| crystal | space group | system | functional | remark | result | measured |
|---|---|---|---|---|---|---|
| Rh2Te3 | R-3, no. 148 | - | PET-OMAD, quasi-harmonic to first order, at constant pressure (on a structure that the potential relaxed and DFT didn't) | - | heat capacity at constant pressure at 300 K by a learned potential 121.5 J/(mol K) | - |
| Lu2Ni2Zn15 | R-3m, no. 166 | - | PBEsol, quasi-harmonic to first order, at constant pressure, with the electrons' part, if any | - | PBEsol specific heat at constant pressure at room temperature 475 J/(mol K) | - |
| CaRh2Si2 | I4/mmm | - | PBEsol, harmonic, at constant volume | - | vibrational heat capacity at 298 K from PBEsol harmonic phonon calculations 110.5 J/(mol K) | - |
| NaRh2GaP | I4mm, no. 107 | - | PBEsol, quasi-harmonic to first order, at constant pressure | - | PBEsol specific heat at constant pressure at room temperature 117.0 J/(mol K) | - |
| Li2ThSb2 | P-3m1 | - | r2SCAN+rVV10, harmonic | - | r2SCAN first phonon gap ω_top/ω_bottom (no gap = 1) 1.78; r2SCAN ZPE 33.1 meV atom⁻¹; r²SCAN-calculated S_vib at 298 K 172.0 J/(mol K) | - |
| 2H delafossite silver aluminum oxide (AgAlO2) | - | - | PBEsol | - | standard entropy at 298.15 K 71.92 J/(mol K) | - |
| D022-TiGa3 | I4/mmm | - | PET-OMAD-S (machine-learned potential) | - | lowest zone-centre optic mode frequency (negative when imaginary) 113.1 1/cm; α_V/3 (300 K) 14.12 10⁻⁶/K; linear thermal expansion coefficient perpendicular to the c axis at room temperature 11.39 10⁻⁶/K; linear thermal expansivity along c at room temperature 19.57 10⁻⁶/K; mean Gruneisen parameter ⟨γ⟩ (300 K) 1.721; constant-pressure heat capacity at room temperature 96.24 J/(mol K) | - |
| WNiB2 | Pnma, no. 62 | temperature: 300 | PET-OMAD, anharmonic (SCPH), at 300 K, on a structure that the potential relaxed and DFT didn't | - | V(300 K) from SCPH with an ML potential 9.13 A^3/atom; S_vib (300 K, SCPH, MLIP) 73.6 J/(mol K) | - |
| Sc3GaN4 | I4/mmm, no. 139 | - | PBEsol | - | standard entropy at 298.15 K 144.00 J/(mol K) | - |
| BaLaAl2O6 | P4/mmm, no. 123 | - | r2SCAN, harmonic | - | r2SCAN first phonon gap ω_top/ω_bottom (no gap = 1) 1.09; r2SCAN ZPE 62.1 meV atom⁻¹; r²SCAN-calculated S_vib at 298 K 194 J/(mol K) | - |
| Ba2SrSb2 | P3m1, no. 156 | - | PBEsol, harmonic, at constant volume | - | vibrational heat capacity at 298 K from PBEsol harmonic phonon calculations 123.0 J/(mol K) | - |
| LiLa2PO6 | C2, no. 5 | - | a learned potential, harmonic, at constant volume, on a structure that the potential relaxed and DFT didn't | - | constant-volume heat capacity C_V at 298 K (MLIP, harmonic approximation) 177 J/(mol K) | - |
| rocksalt potassium hydride (KH) | - | - | PBEsol | doubtful | α_V/3 (300 K) 36.34 10⁻⁶/K; mean Gruneisen parameter ⟨γ⟩ (300 K) 1.136; constant-pressure heat capacity at room temperature 39.18 J/(mol K); standard entropy at 298.15 K 50.46 J/(mol K) | linear thermal expansion coefficient 36 10⁻⁶/K (300 to 673 K), heat capacity 38 J/(mol K) (298 K) |
| Zr2Cu | I4/mcm, no. 140 | - | a learned potential, harmonic, at constant volume, on a structure that the potential relaxed and DFT didn't | - | constant-volume heat capacity C_V at 298 K (MLIP, harmonic approximation) 71.7 J/(mol K) | - |
| B2 YZn | Pm-3m | - | PET-OMAD-S (machine-learned potential) | - | α_V/3 (300 K) 13.29 10⁻⁶/K; mean Gruneisen parameter ⟨γ⟩ (300 K) 1.278; constant-pressure heat capacity at room temperature 49.36 J/(mol K); standard entropy at 298.15 K 84.86 J/(mol K) | - |
| Al2PAs | P3m1 | - | PBEsol | - | lowest zone-centre optic mode frequency (negative when imaginary) 82.74 1/cm; α_V/3 (300 K) 3.062 10⁻⁶/K; linear thermal expansion coefficient perpendicular to the c axis at room temperature 3.170 10⁻⁶/K; linear thermal expansivity along c at room temperature 2.847 10⁻⁶/K; mean Gruneisen parameter ⟨γ⟩ (300 K) 0.443; constant-pressure heat capacity at room temperature 85.72 J/(mol K) | - |
| LaCrF6 | R-3, no. 148 | - | harmonic phonons (r2SCAN+U, with PBE+U's Born charges) | - | high-to-low edge ratio of the lowest vibrational band gap in r2SCAN with a Hubbard U correction (1 if no gap exists) 1.08; vibrational zero-point energy at the r2SCAN+U level 54.3 meV atom⁻¹; phonon entropy at 298 K calculated with r²SCAN+U 184.8 J/(mol K); r2SCAN+U harmonic constant-volume heat capacity at 298 K 165.6 J/(mol K) | - |
| marshite (copper iodide) (CuI) | - | - | PBEsol | - | α_V/3 (300 K) 13.85 10⁻⁶/K; mean Gruneisen parameter ⟨γ⟩ (300 K) 1.334; constant-pressure heat capacity at room temperature 49.38 J/(mol K); standard entropy at 298.15 K 88.88 J/(mol K) | linear thermal expansion coefficient 19.2 10⁻⁶/K, heat capacity 54.06 J/(mol K) (powder, 298.15 K, low-temperature data of King et al.), standard entropy 96.7 J/(mol K) (298 K) |
| HfAuGa | P-6m2, no. 187 | element: Au | PBEsol, harmonic, at constant volume | - | vibrational heat capacity at 298 K from PBEsol harmonic phonon calculations 72.0 J/(mol K) | - |
| zinc-blende GaSb | F-43m | at 2 GPa | PBEsol | - | α_V/3 (300 K) 4.554 10⁻⁶/K; mean Gruneisen parameter ⟨γ⟩ (300 K) 0.589; constant-pressure heat capacity at room temperature 47.48 J/(mol K); standard entropy at 298.15 K 76.32 J/(mol K) | GaSb (F-43m) at ambient pressure: Grüneisen parameter 0.75 (high-temperature value, thermal expansion), standard entropy 76.1 J/(mol K) (298 K); GaSb (zincblende, F-43m) at ambient pressure: linear thermal expansion coefficient 6.9 10⁻⁶/K (300 K), heat capacity 48.6 J/(mol K) (single crystal, 298 K) |
| lanthanum beryllate (La2Be2O5) | C2/c, no. 15 | - | r2SCAN, harmonic, at constant volume | - | harmonic heat capacity C_V at 298 K (r2SCAN) 160.2 J/(mol K) | - |
| L12 ScAl3 | Pm-3m | at 5 GPa | PBEsol | - | lowest zone-centre optic mode frequency (negative when imaginary) 261.5 1/cm; α_V/3 (300 K) 9.965 10⁻⁶/K; mean Gruneisen parameter ⟨γ⟩ (300 K) 1.470; constant-pressure heat capacity at room temperature 89.00 J/(mol K); standard entropy at 298.15 K 86.96 J/(mol K) | ScAl3 (Pm-3m) at ambient pressure: linear thermal expansion coefficient 16 10⁻⁶/K (polycrystal, 298 to 1173 K, push-rod dilatometry) |
| BaSrHf2O6 | C2/m, no. 12 | - | a learned potential, harmonic, at constant volume, on a structure that the potential relaxed and DFT didn't | - | constant-volume heat capacity C_V at 298 K (MLIP, harmonic approximation) 205 J/(mol K) | - |
| NaBTeO5 | C2 | - | r2SCAN, harmonic | - | r2SCAN first phonon gap ω_top/ω_bottom (no gap = 1) 1.1; r2SCAN ZPE 87.1 meV atom⁻¹; r²SCAN-calculated S_vib at 298 K 120.0 J/(mol K) | - |